{"formula": "CaMg2Sb2 (calcium magnesium antimonide)", "sg": "P-3m1", "xc": "HSE06@PBE", "calculated band-gap energy [eV]": 1.33}
{"formula": "CsBaBi", "sg": "Pnma", "xc": "r2SCAN+rVV10", "calculated band-gap energy [eV]": 1.22}
{"formula": "AgCd", "sg": "Pm-3m", "xc": "r2SCAN meta-GGA", "calculated band-gap energy [eV]": 0.00, "measured": "band gap = 0 eV (metallic, no gap)"}
{"formula": "PbBrCl3", "sg": "P21/m", "xc": "DD-RSH-CAM with spin-orbit coupling", "calculated band-gap energy [eV]": 3.84}
{"formula": "AlN (aluminum nitride)", "sg": "F-43m", "xc": "PBE0@PBE", "calculated band-gap energy [eV]": 5.22, "measured": "band gap = 5.4 eV (zincblende, indirect)"}
{"formula": "ZrTi2S6 (zirconium titanium sulfide)", "sg": "R-3", "xc": "HSE06 hybrid DFT", "calculated band-gap energy [eV]": 1.05}
{"formula": "CuAlGeSe4", "sg": "I-4", "case": "-2% biaxial strain in the (100) plane", "xc": "DFT (PBEsol)", "calculated band-gap energy [eV]": 0.86, "measured": "unstrained CuAlGeSe4 (tetragonal): band gap = 2.34 eV"}
{"formula": "Na2AuC6 (sodium gold carbide)", "sg": "P-3m1", "xc": "DFT (PBE)", "calculated band-gap energy [eV]": 0.00}
{"formula": "face-centered cubic Ti", "case": "at p = 4 GPa", "xc": "DFT (PBE)", "calculated band-gap energy [eV]": 0.00, "measured": "Ti (P63/mmc) at ambient pressure: band gap = 0 eV (a metal, no gap)"}
{"formula": "Bi3O2Cl2F3", "sg": "P-1", "xc": "r2SCAN+rVV10", "calculated band-gap energy [eV]": 3.71}
{"formula": "VBe2O3F3", "sg": "C2", "xc": "DFT-LDA", "calculated band-gap energy [eV]": 3.10}
{"formula": "RbLaO2", "sg": "R-3m", "xc": "HSEsol", "calculated band-gap energy [eV]": 4.75}